compound; symmetry; system; theory; remark; result; observed
NbAu2; I4/mmm; -; HSE06; -; "N(E) within ~0.2 eV of E_F 0.422 states/eV per atom; average electron speed at the Fermi level 5.562 10⁵ m/s"; -
rhombohedral Sc3N; #167; -; AM05; -; N(E) within ~0.2 eV of E_F 1.364 states/eV per atom; -
monoclinic NiCuAl4; #12; -; WC; -; N(E) within ~0.2 eV of E_F 0.410 states/eV per atom; -
ScHfLuTi5; Amm2; -; mBEEF; -; N(E) within ~0.2 eV of E_F 0.828 states/eV per atom; -
cubic Mn3Ge; #221; uniaxially strained by +3% along [001], zero transverse strain; WC; -; "N(E) within ~0.2 eV of E_F 1.183 states/eV per atom; average electron speed at the Fermi level 1.828 10⁵ m/s; spin polarization around the Fermi energy 53.81 %; maximum local spin moment 1.736 μ_B; magnetocrystalline anisotropy energy (positive for an easy axis) -0.059 meV per atom; MCA energy density (+ easy axis, − easy plane) -0.778 MJ/m³"; "unstrained Mn3Ge (D0_22, I4/mmm): magnetic anisotropy constant 0.91 MJ/m³ (298 K); unstrained Mn3Ge (hexagonal, breathing kagome, P63/mmc): ordered moment 2.2 μB (for Mn, 10 K, polarized neutron diffraction)"
trigonal TiVN(11-20) surface; #156; 8.7 Å thick layer; optB86b-vdW; -; "N(E) within ~0.2 eV of E_F 0.679 states/eV per atom; spin polarization around the Fermi energy 11.18 %; maximum local spin moment 0.645 μ_B"; -
trigonal Zr3SSeTe4; #156; (0001)-plane biaxial strain: +2%, cell clamped out of plane; HSE06; -; N(E) within ~0.2 eV of E_F 0.071 states/eV per atom; -
hexagonal LaAuGe(11-20) surface; #187; 8.8 Å thick layer; HSE06; -; N(E) within ~0.2 eV of E_F 0.474 states/eV per atom; -
IrPdO4; Cmmm; +1.5% biaxial strain in the (001) plane; MS2; -; "N(E) within ~0.2 eV of E_F 0.347 states/eV per atom; spin polarization around the Fermi energy -7.14 %; maximum local spin moment 0.596 μ_B"; -
A15 Nb3Si; Pm-3n; -2.25% biaxial strain in the (001) plane; r2SCAN+rVV10; -; "N(E) within ~0.2 eV of E_F 0.979 states/eV per atom; mean in-plane normal stress in the tension-positive convention -8.247 GPa"; -
V2Ni; I4/mmm; -; rMS-RPBEl; -; "N(E) within ~0.2 eV of E_F 1.730 states/eV per atom; average electron speed at the Fermi level 2.063 10⁵ m/s"; -
monoclinic Os2O5; #12; -; r2SCAN; -; N(E) within ~0.2 eV of E_F 0.323 states/eV per atom; -
rhombohedral ordered Sn0.4Si0.4Ge0.2; #160; uniaxial strain ε = -0.8% along [0001]; PBEsol+SOC; -; N(E) within ~0.2 eV of E_F 0.048 states/eV per atom; -
rhombohedral ordered Ge0.25Si0.75; #148; +1% (0001) biaxial strain; r2SCAN; doubtful: the average over energy may be far from the value at the Fermi level itself, and can even change the other way; N(E) within ~0.2 eV of E_F 0.067 states/eV per atom; -
orthorhombic Ru4Al3Si; #47; -; SCAN+rVV10; -; N(E) within ~0.2 eV of E_F 0.624 states/eV per atom; -
tetragonal ordered TiIn0.8Ga0.2(101) surface; #123; 11.6 Å thick layer; PBEsol; -; N(E) within ~0.2 eV of E_F 0.939 states/eV per atom; -
orthorhombic La3SnC; #44; cell parameters taken from La3SnO; LDA; -; N(E) within ~0.2 eV of E_F 0.759 states/eV per atom; -
rhombohedral LaNi2Sn; #166; -; HSE06; -; "N(E) within ~0.2 eV of E_F 0.683 states/eV per atom; average electron speed at the Fermi level 4.350 10⁵ m/s"; -
trigonal MoRuIrO6; #156; -1% (0001) biaxial strain; HSE06; -; "N(E) within ~0.2 eV of E_F 0.158 states/eV per atom; spin polarization around the Fermi energy 17.25 %; maximum local spin moment 1.394 μ_B; strain energy E_s 3.716 meV per atom; mean in-plane normal stress in the tension-positive convention -6.396 GPa"; -
orthorhombic Ti3Ru(010) surface; #71; 8.9 Å thick layer; HSEsol; -; N(E) within ~0.2 eV of E_F 0.666 states/eV per atom; -
Pd3Si2; R-3m; +2.4% biaxial strain in the (0001) plane, other dimensions held; LDA; -; N(E) within ~0.2 eV of E_F 0.504 states/eV per atom; -
tetragonal Mo2AlRh; #123; -; PBEsol; -; "N(E) within ~0.2 eV of E_F 0.578 states/eV per atom; average electron speed at the Fermi level 3.509 10⁵ m/s; directionally averaged bare plasma frequency 4.887 eV; ω_p (basal plane) 5.260 eV; intraband plasma frequency ω_p (E ∥ c) 4.040 eV; ρ_0λ averaged over transport directions 10.43 10⁻¹⁶ Ω m²"; -
TiPdGe; P-6m2; -; OFR2; -; N(E) within ~0.2 eV of E_F 0.519 states/eV per atom; -
rhombohedral TiTlBr6; #148; cell parameters taken from TiInBr6; HSE06; -; N(E) within ~0.2 eV of E_F 0.333 states/eV per atom; -
Sc4SbTe4; C2/m; -; r2SCAN; -; N(E) within ~0.2 eV of E_F 0.325 states/eV per atom; -
orthorhombic SrNiGe2; #63; -; PBEsol; -; N(E) within ~0.2 eV of E_F 0.506 states/eV per atom; -
cubic Zn2Gd; #227; uniaxial strain ε = +2% along [110]; r2SCAN; -; "N(E) within ~0.2 eV of E_F 0.510 states/eV per atom; maximum local spin moment 6.897 μ_B"; -
tetragonal Ni8Sn; #139; +1.5% (001) biaxial strain; HSE03; doubtful: it relaxed to a cell whose proportions differ from the given one's by over 8%; "N(E) within ~0.2 eV of E_F 0.410 states/eV per atom; spin polarization around the Fermi energy -39.49 %; maximum local spin moment 0.814 μ_B; strain energy E_s 4.648 meV per atom; mean in-plane normal stress in the tension-positive convention 3.601 GPa"; -
orthorhombic nickel germanide; -; -2% (001) biaxial strain; rMS-RPBEl; -; N(E) within ~0.2 eV of E_F 0.344 states/eV per atom; -
hexagonal Pd2In3; #194; -; PBEsol; doubtful; N(E) within ~0.2 eV of E_F 0.478 states/eV per atom; -
cubic HfRu3C; #221; -; OFR2; -; N(E) within ~0.2 eV of E_F 0.286 states/eV per atom; -
orthorhombic MnFeCo2Ni; #42; (001)-plane biaxial strain: +2.4%, cell clamped out of plane; vdW-DF2; -; "N(E) within ~0.2 eV of E_F 1.528 states/eV per atom; spin polarization around the Fermi energy -15.99 %; maximum local spin moment 2.152 μ_B"; -